Calculated properties

BeGeF4 [P2_1/m] by DD-RSH-CAM with spin-orbit coupling => calculated band gap 9.16 eV
cristobalite-like boron phosphate by DD-r²SCANH => energy by which the lowest direct gap exceeds the band gap with the DD-r2SCANH functional 0.25 eV
Cu7GdLa [Cmc2_1] by GGA-PBE => largest site-resolved magnetic moment 7.00 μ_B, magnetisation μ0M 0.00 T, magnitude of the spin polarization at the Fermi level 0.0 %, energy of the lowest non-ferromagnetic order relative to the ferromagnetic state -5 meV per magnetic atom
Zr2Mg3Cl2F12 [C2/m] by r²SCAN => enthalpy of formation -3.66 eV atom⁻¹
alpha-GeTe [R3m] by r²SCAN with spin-orbit coupling => valence-band-edge valley splitting calculated with r²SCAN 147 meV
NbTaN [P4/nmm] by PET-OMAD-S (machine-learned potential) => enthalpy of formation -0.86 eV atom⁻¹
AlBP2 [P-4m2], -2% uniaxial strain along [100] by PET-OMAD-S (machine-learned potential) => E_strained − E_unstrained 3.589 meV atom⁻¹, uniaxial stress (+ tensile, − compressive) -3.656 GPa
KCa2Fe4As4F2 [I4/mmm] by r²SCAN => D_calc 4.73 g cm⁻³, energy relative to competing phases 5 meV atom⁻¹, cohesive energy 4.21 eV atom⁻¹, density of states at the Fermi level 0.41 per eV per atom
ThHf3O8 [P-42m] by r²SCAN => enthalpy of formation -3.80 eV atom⁻¹
RbCrHfF7 [Cmc21] by r²SCAN+U => D_calc 5.01 g cm⁻³, energy relative to competing phases 17 meV atom⁻¹
U4BN3 [R-3m] by r²SCAN => D_calc 13.72 g cm⁻³, energy relative to competing phases 227 meV atom⁻¹, cohesive energy 6.32 eV atom⁻¹, density of states at the Fermi level 0.98 per eV per atom
Mg2Si [Fm-3m], -1.6% biaxial strain in the (001) plane by r²SCAN+D3(BJ) => E_strained − E_unstrained 5.189 meV atom⁻¹, mean biaxial stress (tension positive) -2.496 GPa
Ag5Sr [P6/mmm] by r²SCAN => cell volume per atom 21.6 A^3/atom [measured: volume = 21.47 Å³/atom (diffraction)]
Fe2V5B12 [Immm] by GGA-PBE => cell volume per atom 7.9 A^3/atom
KSiBO4 [C2] by HSE => net magnetic moment μ 0.00 μ_B/atom
Al4P2AsSb [Pmm2], +1.5% uniaxial strain along [001] by GFN1-xTB (tight binding) => cell volume per atom 22.3 A^3/atom